DFT results

[DFT-r2SCAN] Be2BO2(BO3) (No. 46): volume = 8.5 Å³/atom
[DFT-r2SCAN] Ba3MoB2O9 (No. 1): volume = 15.1 Å³/atom
[r²SCAN+U] potassium nickel platinum fluoride K2NiPtF6 (No. 83): volume = 14.5 Å³/atom
[r²SCAN+rVV10] Li2TiTe3 (C2/m): volume = 24.1 Å³/atom
[DFT-r2SCAN] rock-salt yttrium nitride (No. 225): volume = 14.7 Å³/atom; vs experiment: volume = 14.65 Å³/atom (diffraction)
[DFT-PBEsol] ordered Al0.5In0.5N (No. 166): volume = 10.4 Å³/atom
[r²SCAN+rVV10] AgSbP2Se6 (No. 163): volume = 25.4 Å³/atom
[r²SCAN+rVV10] Bi2ThO4F2 (I4/mmm): volume = 14.6 Å³/atom
[DFT-r2SCAN] CsCl-type YZn: volume = 22.7 Å³/atom; vs experiment: volume = 22.90 Å³/atom (diffraction)
[DFT-r2SCAN] potassium holmium titanium oxide KHoTi2O6 (No. 65): volume = 11.4 Å³/atom
[DFT-r2SCAN] Y2O2(C2O4) (No. 12): volume = 11.8 Å³/atom
[DFT-r2SCAN] SrSi6N8 (No. 44): volume = 11.7 Å³/atom; vs experiment: volume = 11.64 Å³/atom (diffraction)